Calculated properties

At the PBE+SOC level, kotulskite (PdTe) in P63/mmc (-3.6% uniaxial strain along [0001]) shows a calculated band gap of 0.00 eV. When unstrained PdTe (NiAs type, P63/mmc) is measured, the band gap is 0 eV (a metal, no gap).
According to PBEsol with the coupling to phonons, yuanjiangite (AuSn) has a Sommerfeld coefficient γ of 2.35 mJ/(mol K²).
According to DFT-r2SCAN, BaTi2As2O in P4/mmm has a largest atomic moment of 0.43 μB, a magnetisation of 0.00 T and a size of the spin polarisation at Fermi level of 0.0 %.
According to VASP (PBEsol), Si–5% Ge alloy with boron doping of 10^18.1 cm⁻³, grown at 650 °C under a hydrogen partial pressure of 10^−1 bar and post-annealed at 300 °C (remark: an upper limit) has a log10 of the compensating charge per cm³ of 12.
At the DFT-r2SCAN level, Ba₃Sr in No. 194 shows a density of 3.23 g/cm³.
At the DFT-PBEsol level, A-type Sc₂O₃ shows a static permittivity of 25.9. In experiments on Sc2O3 (Ia-3), the static permittivity is 14.
According to DFT-HSE06, PI₃ in No. 173 has a calculated band gap of 2.62 eV.
At the DFT-PBEsol level, Zr₂N₂S in No. 164 (at a pressure of 2 GPa) shows a lowest optical phonon at the zone centre (negative if imaginary) of 163.4 cm⁻¹, a mean lattice thermal conductivity at 300 K of 17.15 W/(m K), a lattice thermal conductivity across the c axis at 300 K of 20.40 W/(m K), a lattice thermal conductivity along the c axis at 300 K of 10.66 W/(m K) and a mean lattice thermal conductivity at 300 K with a single isotope of each element of 18.10 W/(m K).
At the r2SCAN+rVV10 level, KBaPS₄ in No. 62 shows a density of 2.91 g/cm³, an energy above competing phases of -5 meV/atom and a cohesive energy of 4.12 eV/atom.
According to DFT-PBEsol, Pt₂Al₃ in No. 164 (uniaxially strained by +1% along [0001]) has a resistivity at 300 K of 6.3 μΩ cm.
According to PBE+D3, LiHg in No. 221 (at the lattice parameters of LiPb) (remark: without LO-TO splitting) has a top optical phonon of 145 cm⁻¹.
According to DFT-PBE, AgF₂ in No. 205 has a density of 5.76 g/cm³, an energy above competing phases of 53 meV/atom, a cohesive energy of 2.71 eV/atom and a states at Fermi level of 0.40 per eV per atom. Measurements on AgF2 (orthorhombic, Pbca) find a density of 5.942 g/cm³.
According to rev-vdW-DF2, a two-dimensional (2D) nanosheet of CdI2-type GeI₂ (2L) has a cleavage energy of 0.24 J/m².
According to r2SCAN+rVV10, Cs₂KRhF₆ in No. 225 has a volume of 18.1 Å³ per atom.
According to DFT-PBE, LiMgPdSn-type VMnCoAl has a volume of 11.8 Å³ per atom.
According to PET-OMAD-S (machine-learned potential), TiAlN in No. 119 has a lowest optical phonon at the zone centre (negative if imaginary) of 220.9 cm⁻¹.